Simulation summary

tetragonal SrHfO3 in I4/mcm, +1.5% uniaxial strain along [110] by PET-MAD-S 1.6 (machine-learned potential) => volume 14 Å³ per atom
Ca2NiCu3Ge4 in P-4m2 by DFT-r2SCAN (remark: metallic, and in good metals electrons carry most of the heat) => bulk over shear modulus 2.81, longitudinal sound speed 4.70 km/s, transverse sound speed 2.31 km/s, mean sound speed 2.59 km/s, Debye temperature 300 K, minimum lattice thermal conductivity 0.78 W/(m K)
HgAlSBr in P3m1 by optB88-vdW => volume 28 Å³ per atom
SnSe in P21/m, calculated at 300 K by r2SCAN+rVV10 => frequency below which heat is carried (50%) 43 cm-1, frequency below which heat is carried (90%) 127 cm-1
ordered Mg0.5Zn0.5Te0.5Se0.5 in R3m, N-for-Se substitution, defect formation energy minimized over growth conditions by r2SCAN+rVV10 with HSE06 band edges => formation energy with Fermi level at valence band top (charge 0) 1.96 eV, formation energy with Fermi level at valence band top (charge -1) 2.07 eV
V5Mo3 in Cmmm by DFT-r2SCAN => states at the Fermi level per eV per atom of its element (V 3d) 1.17, states at the Fermi level per eV per atom of its element (Mo 4d) 0.43
InSnVCl6 in P312 by r2SCAN+U+rVV10 => quadrupole coupling size (Cl) 16.8 MHz, highest NQR line (Cl) 8.81 MHz
hexagonal diamond Si in P63/mmc, holes by HSE06 + SOC => highest power factor over relaxation time (300 K) 5.4 ×10¹⁰ W/(m K² s), highest power factor over relaxation time (600 K) 15 ×10¹⁰ W/(m K² s), highest power factor over relaxation time (900 K) 30 ×10¹⁰ W/(m K² s)
PbAl2Si2O8 in C2/c by DFT-r2SCAN => elastic constant (C46) 2.2 GPa
Cs3BS3 in P63/m by DFT-r2SCAN => mean electronic relative permittivity 2.296, long-wavelength refractive index (mean over directions) 1.515, birefringence (extraordinary less ordinary index) -0.009
CuAm2(SO4)2(TeO3)2 in P-1 by r2SCAN+U => electrons per atom (filled shells, Cu 3d) 9.2, band centre from the valence band top (filled shells, Cu 3d) -4.34 eV, electrons per atom (filled shells, Am 6d) 1.1, band centre from the valence band top (filled shells, Am 6d) -5.13 eV, electrons per atom (filled shells, Am 5f) 6.2, band centre from the valence band top (filled shells, Am 5f) -0.59 eV
GdNpO5 in C2/c by DFT-r2SCAN => energy above hull 27 meV/atom, cohesive energy 6.30 eV/atom, density 7.13 g/cm³, formation energy with spin-orbit coupling -3.130 eV/atom
CaHfS3 in Pnma, hole carriers by HSE06 + SOC => highest power factor over relaxation time (with a coefficient of at least 100 microvolt per K, 300 K) 4.1 ×10¹⁰ W/(m K² s), highest power factor over relaxation time (with a coefficient of at least 100 microvolt per K, 600 K) 20 ×10¹⁰ W/(m K² s)
Ag4InBi in F-43m by DFT-r2SCAN => shear modulus 19.8 GPa, Young's modulus 54.6 GPa, Poisson ratio 0.38, density 10 g/cm³, hydrostatic bulk modulus 76.6 GPa, universal anisotropy index 0.65
CoSb3 in Im-3 by PBE+U (remark: without LO-TO splitting) => top optical phonon 261 cm⁻¹ [experimental value: highest zone-centre phonon 275 cm⁻¹ (infrared reflectivity)]
NaAsS2 in P21/c by r2SCAN + SOC => undoped Seebeck coefficient with scattering by density of states (900 K) -897 μV/K